DFT results

Q: What does HSE06 give for triclinic Sr₂Sb₂O₄BrCl (P1̄, No. 2) (2 + 2 superlattice)?
A: The electron effective mass is 0.95 electron masses.

Q: What does r2SCAN give for CaBe2Ge2-type TbIr₂Si₂ (remark: 4f levels left out)?
A: The calculated band gap is 0.00 eV.

Task: estimate the r2SCAN result for hexagonal Zr₃RhIr₂Zn₃ (P6̄2m, No. 189).
Answer: wavelength (dip in reflectance) 630 nm and reflectance (dip in reflectance) 46 %

Q: What does r2SCAN give for trigonal BiGeSbO₆ (P312, No. 149) (at 600 K)?
A: The lattice thermal conductivity (a) is 3.6 W/(m K), the lattice thermal conductivity (b) is 3.6 W/(m K) and the lattice thermal conductivity (c) is 2.6 W/(m K).

Task: estimate the a Pourbaix diagram (r2SCAN, with tabulated energies of ions and oxides) result for orthorhombic ScNiB₄ (Cmmm, No. 65) (pH: 7).
Answer: driving force to decompose in water at pH 7 and 0 V 2.37 eV per atom, share of its atoms other than O and H that dissolve or leave as gas at pH 7 and 0 V 67 % and volume of the solids with oxygen that it turns into at pH 7 and 0 V, over its own 0.6

Q: What does HSE06 give for monoclinic Li₂CaNpTe₄ (P2/m, No. 10)?
A: The calculated band gap is 1.14 eV.

Q: What does r2SCAN+rVV10 give for triclinic C₂₀H₃₄N₆NiO₄ (P1̄, No. 2)?
A: The magnetisation is 0.045 T.

Task: estimate the r2SCAN result for La2Au3Zn4Sn (P-4m2).
Answer: unscreened plasma energy of free electrons 4.36 eV, least unscreened plasma energy over polarisations 2.71 eV, lowest plasmon 12.12 eV, plasmonic quality −ε1/ε2 at 633 nm 0.41, sunlight absorbed by an opaque piece 37 % and daylight through a 10 nm film 29 %